formula	volume of the conventional unit cell (experimental)
CaCO3 (R-3c, hexagonal axes, 30 atoms per cell, diffraction)	368.1 Å³, or 12.27 Å³ per atom
KFe3(OH)6(SO4)2 (jarosite, R-3m, hexagonal axes, 78 atoms per cell)	789.8 Å³, or 10.13 Å³ per atom
LiIO3 (P6322, Z = 2, diffraction)	134.8 Å³, or 13.48 Å³ per atom
USi2Rh2 (I4/mmm, Z = 2, diffraction)	159.4 Å³, or 15.94 Å³ per atom
Ba2B4Se13 (P21/c, 76 atoms per cell, diffraction)	1851 Å³, or 24.36 Å³ per atom
TiO2 (rutile, P42/mnm, Z = 2)	62.45 Å³, or 10.41 Å³ per atom
C2H6O3N8 (P-1, Z = 2, 173 K, diffraction)	372 Å³, or 9.79 Å³ per atom
CdTe (zinc blende, F-43m, Z = 4)	272.9 Å³, or 34.11 Å³ per atom
AlFe2B2 (orthorhombic AlFe2B2 type, Cmmm, 10 atoms per cell, 300 K, X-ray powder diffraction)	92.6 Å³, or 9.26 Å³ per atom
MgP4O11 (P21/c, Z = 4, diffraction)	826.8 Å³, or 12.92 Å³ per atom
ZrTi2O (Cmmm, 16 atoms per cell, diffraction)	240.7 Å³, or 15.04 Å³ per atom
C2H4ON6 (Pnn2, Z = 4, 93 K, diffraction)	519 Å³, or 9.98 Å³ per atom